Formula; Space group; System; Method; Result; experiment
monoclinic NaSn2VCl8; P2/m; -; r²SCAN+U+rVV10; "principal component of the electric field gradient at the vanadium site -6.52 ×10²¹ V/m²; asymmetry parameter η of the V EFG tensor 0.66; V NQCC (absolute value) 8.19 MHz; highest-frequency V NQR line 1.67 MHz"; -
tetragonal Sr2Pd4Ga3Sn; P-4m2; -; r2SCAN; ρλ along the worst axis 29.5 ×10⁻¹⁶ Ω m²; -
orthorhombic Zr3RuB7; Cmcm; -; r2SCAN; "principal component of the electric field gradient at the ruthenium site -1.83 ×10²¹ V/m²; asymmetry parameter η of the Ru EFG tensor 0.28; Ru NQCC (absolute value) 20.4 MHz; highest-frequency Ru NQR line 6.03 MHz"; -
Cu4Ga3AlTe8; P-4; -; HSE06; theoretical SOC-corrected band gap 1.27 eV; CuAl0.25Ga0.75Te2 (alloy, I-42d): band gap 1.34 eV (nanostructure)
orthorhombic MgNiMn3O8; Pmn21; -; r²SCAN+U; "volumetric mass density 4.78 g/cm^3; signed distance to the hull of all other phases (positive above) 13 meV per atom"; -
orthorhombic KPbIF2; Cmcm; -; r2SCAN; non-SOC r2SCAN band gap 3.65 eV; -
tetragonal FeTiTaO6; P42nm; (1 0 0) facet, 3 O termination above FeTiTa; r²SCAN+U; local moment on the iron atoms nearest the surface 3.86 μ_B; -
orthorhombic Yb3Pd2Ga9; Immm; (0 1 1) facet, a half layer of Ga termination above Ga and Yb; r2SCAN; work function φ 4.13 eV; -
rhombohedral PtN2O2; R-3m; under an applied pressure of 1 GPa; HSE06+BSE; "lowest bright exciton energy 3.296 eV; n(589 nm) with excitonic effects 2.436"; -
B1 ScN; -; -; B3LYP; E_form -2.11 eV atom⁻¹; formation enthalpy -284.5 kJ/mol (single crystal, 298 K)
tetragonal GaAl4N2Sb3; I-4m2; -; TM; volume 19.1 Å³ per atom; -
orthorhombic BaMgIn; Pnma; -; r2SCAN; "ħω_p (intraband, unscreened) 2.62 eV; minimum principal-axis bare plasma energy ħω_p,min 2.42 eV; energy of the lowest plasmon mode 9.92 eV; quasi-static Q_LSPR (−ε1/ε2) at 633 nm 0.23; fraction of incident sunlight absorbed by an opaque specimen 46 %; visible light transmittance of a 10 nm film 31 %"; -
monoclinic BaGaTaO5; C2/c; mobile electrons; HSE06 with spin–orbit coupling; (S²σ/τ)_max at T = 300 K subject to abs(S) ≥ 100 μV/K 3.7 ×10¹⁰ W/(m K² s); -
tetragonal TiNbMoZn; P4mm; -; r2SCAN; "principal component of the electric field gradient at the zinc site -2.87 ×10²¹ V/m²; asymmetry parameter η of the Zn EFG tensor 0.00; Zn NQCC (absolute value) 8.46 MHz; highest-frequency Zn NQR line 2.54 MHz"; -
rhombohedral HgGa4As4Se; R3m; -; PET-OMAD-S+D3(BJ) (machine-learned potential); lowest q = 0 optical phonon frequency ν_opt (minus sign if imaginary) 19.77 cm⁻¹; -
tetragonal Li2CeNdO2Te2; P4mm; -; r2SCAN; "conduction-band density-of-states effective mass 7.0 m_0; effective density of states at the conduction band edge at 300 K 4.6e+20 per cm³; energy distance to the next-lowest conduction band with the same spin orientation 0.00 eV; hole DOS mass mdh 17 m_0; valence band effective density of states Nv at 300 K 1.7e+21 per cm³; valence-band separation Ev1 − Ev2 within the VBM spin channel 0.01 eV"; -